trigonal NaTlNiF6 in P-31c, #163 by r2SCAN+U → Tl 6s orbital occupancy per atom 0.7, barycentre of the filled part of the Tl 6s band referenced to the valence band edge E_v -5.49 eV, Tl 6p orbital occupancy per atom 0.5, barycentre of the filled part of the Tl 6p band referenced to the valence band edge E_v -3.44 eV, Ni 3d orbital occupancy per atom 8.1, barycentre of the filled part of the Ni 3d band referenced to the valence band edge E_v -1.36 eV
2H-copper(I) gallium oxide in P63/mmc, #194 by r2SCAN → maximum phonon frequency 767 cm^-1, phonon band centre 350 cm^-1, Debye temperature from the mean phonon frequency 672 K, largest gap in the phonon spectrum 60 cm^-1, ZPE 65.2 meV/atom, specific heat c_v at 298 K 0.464 kJ/(kg K)
rhombohedral InTlCl6 in R-3, #148 by SevenNet-0 (machine-learned potential) → compression modulus 13 GPa
tetragonal Hg-1201 (Ba2CuHgO4) in P4/mmm, #123 by r2SCAN → rms displacement of Ba along c at 298 K 0.085 angstrom, r.m.s. amplitude of thermal vibration of Ba transverse to the c-axis at T = 298 K 0.084 angstrom, rms displacement of Cu along c at 298 K 0.094 angstrom, r.m.s. amplitude of thermal vibration of Cu transverse to the c-axis at T = 298 K 0.065 angstrom, rms displacement of Hg along c at 298 K 0.101 angstrom, r.m.s. amplitude of thermal vibration of Hg transverse to the c-axis at T = 298 K 0.120 angstrom
cubic VFeNiAl in F-43m, #216 by r2SCAN → mean net atomic charge of V from Bader analysis 1.00 e, mean net atomic charge of Fe from Bader analysis -1.38 e, mean net atomic charge of Ni from Bader analysis -1.40 e, mean net atomic charge of Al from Bader analysis 1.78 e
NiSnSe in Pca21 by r2SCAN → real part ε_1 of the complex permittivity for 633 nm light 9.1, imaginary relative permittivity (2nk) at 633 nm 31
Sb2Se3 in C2/m, Se vacancy, site 4i at 0.12 0 0.96, in the growth that favours it most by r2SCAN+rVV10 with HSE06 band edges (remark: further charges may be stable) → formation energy at the VBM for charge state +2 -0.09 eV, formation energy at the VBM for charge state +1 0.50 eV, formation energy at the VBM for charge state 0 0.84 eV
triclinic CsWH2F8 in P-1, #2 by r2SCAN+U → mean net atomic charge of Cs from Bader analysis 0.96 e, mean net atomic charge of W from Bader analysis 3.20 e, mean net atomic charge of H from Bader analysis 0.76 e, mean net atomic charge of F from Bader analysis -0.71 e
zinc-blende GaN in F-43m by r2SCAN → relative energy of the rock-salt structure 468 meV/atom
tetragonal silver gallium ditelluride (AgGaTe2) in I-42d, #122, tellurium-on-gallium antisite defect by HSE06 → zero-phonon line for hole capture in charge state -1 0.65 eV, relaxation energy for hole capture in charge state -1 0.24 eV, emission peak energy for radiative hole capture in charge state -1 0.40 eV, luminescence band width at 300 K for capture of a hole by the defect with charge -1 0.27 eV
hexagonal TbNi4B in P6/mmm, #191 by r2SCAN (remark: metallic, and in good metals electrons carry most of the heat) → Wiedemann–Franz estimate of κ_e at T = 300 K 40 W/(m·K), B/G ratio 2.08, longitudinal wave velocity 5.59 km/s, sound velocity v_T (shear mode) 3.02 km/s, Debye-averaged speed of sound 3.37 km/s, θ_Debye 437 K, κ_min 1.2 W/(m·K)
FeB-type zirconium monosilicide by PBEsol → formation enthalpy -1.03 eV atom⁻¹; vs measured: formation enthalpy = -37 kcal/mol (FeB type, 298 K)
monoclinic K3SmF6 in P21/c, #14 by r2SCAN → CBM effective mass 0.59 mₑ
Ta2NbSb in P42/mmc by r2SCAN → main component V_zz of the EFG tensor at Ta -8.79 ×10²¹ V/m², Ta quadrupolar asymmetry parameter η_Q 0.17, magnitude of the Ta quadrupole coupling constant 674 MHz, highest ν_NQR(Ta) 144 MHz, main component V_zz of the EFG tensor at Nb 0.50 ×10²¹ V/m², Nb quadrupolar asymmetry parameter η_Q 0.00
cubic ordered Ga0.25Al0.75As in P-43m, #215, vacant arsenic site by r2SCAN with HSE06 band edges (remark: further charges may be stable) → luminescence band width at 300 K for capture of a hole by the defect with charge -1 0.35 eV
tetragonal V5Sb4 (100) surface in I4/m, #87, outermost layer Sb, subsurface V by r2SCAN → E_vac − E_F 4.57 eV
hexagonal ordered GaTe0.5Se0.5 in P-6m2, #187 by r2SCAN+D3(BJ) → calculated minimum direct energy gap 0.631 eV; vs measured: GaTe0.5Se0.5 (alloy, monoclinic, C2/m): band gap = 1.8 eV (nanostructure, photoluminescence)
tetragonal MnInAlS4 in I-4, #82 by r2SCAN → ab-plane hole mass 2.8 mₑ, c-axis hole effective mass 1.7 mₑ
trigonal NiV2Se4 in P-3m1, #164 by r2SCAN+rVV10 → Ni 3d orbital occupancy per atom 8.6, barycentre of the filled part of the Ni 3d band referenced to the valence band edge E_v -2.69 eV, V 3d orbital occupancy per atom 3.7, barycentre of the filled part of the V 3d band referenced to the valence band edge E_v -2.01 eV, Se 4p orbital occupancy per atom 4.6, barycentre of the filled part of the Se 4p band referenced to the valence band edge E_v -3.51 eV
tetragonal ZrPt6In in P4/mmm, #123 by r2SCAN (remark: metallic, and in good metals electrons carry most of the heat) → B/G ratio 2.76, longitudinal wave velocity 4.36 km/s, sound velocity v_T (shear mode) 2.16 km/s, Debye-averaged speed of sound 2.42 km/s, θ_Debye 285 K, κ_min 0.75 W/(m·K)
ZrTaC2 in R-3m, (0001) surface, ending in half a plane of Zr over C by r2SCAN → specific surface energy 3.68 J m⁻²
cubic Ce3Au3Bi4 in I-43d, #220 by r2SCAN+rVV10 → maximum local spin magnetic moment μ_spin within a sphere 1.02 μ_B, average spin splitting within 1 eV below the valence band maximum 0.008 eV, average spin splitting in the lowest 1 eV of unoccupied states 0.009 eV
V5Ir in Cmmm by r2SCAN → interband contribution to ε_2 at 0.5 eV 73, interband contribution to ε_2 at 0.75 eV 50, interband contribution to ε_2 at 1 eV 43, interband contribution to ε_2 at 1.25 eV 42, interband contribution to ε_2 at 1.5 eV 42, interband contribution to ε_2 at 2 eV 30
ScHfAg2Sn2 in P3m1 by r2SCAN → interband contribution to ε_2 at 0.5 eV 11, interband contribution to ε_2 at 0.75 eV 21, interband contribution to ε_2 at 1 eV 28, interband contribution to ε_2 at 1.25 eV 29, interband contribution to ε_2 at 1.5 eV 30, interband contribution to ε_2 at 2 eV 20